crystal	symmetry	case	theory	average volume per atom [Å3/atom]	experiment
Ba2GeP2	P21/c	-	r²SCAN+rVV10	29	-
Ti5VGa6 intermetallic	Immm, no. 71	-	PBEsol	15	-
C4CsF9O3S	P2_1, no. 4	-	r²SCAN+rVV10	14	volume = 14.69 Å³/atom (173 K, diffraction)
ordered Bi2Se2.5S0.5	C2/m, no. 12	-	r²SCAN+rVV10	30	-
Y2Pd2Cu3 intermetallic	C2/m, no. 12	-	r2SCAN	18	-
Ti3Nb2C4 (titanium niobium carbide)	C2/m, no. 12	-	PET-MAD-S 1.6 (machine-learned potential)	12	-
TaPd2Ni intermetallic	P4/mmm, no. 123	-	PET-OMat-S (machine-learned potential)	15	-
Y4SbTe3	Pm-3m	-	r²SCAN+rVV10	29	-
Mg2NiCuSnSb	R3m	-	r²SCAN+rVV10	19	-
Yb5Cu2Cd	I4/mcm	-	r2SCAN	26	-
Ba2LaIr3O12 (barium lanthanum iridium oxide)	R-3m, no. 166	-	r2SCAN	14	-
Li8WSe3O16	P2	-	r2SCAN	10	-
Y8N	P-3m1	no spin	r2SCAN	30	-
Mo3ReO12	Pc	-	r²SCAN+U	14	-
Hf8NiSi4Te8	R-3m, no. 166	-	r2SCAN	24	-
BaLu2Si3O10	P21/m	-	r2SCAN	13	-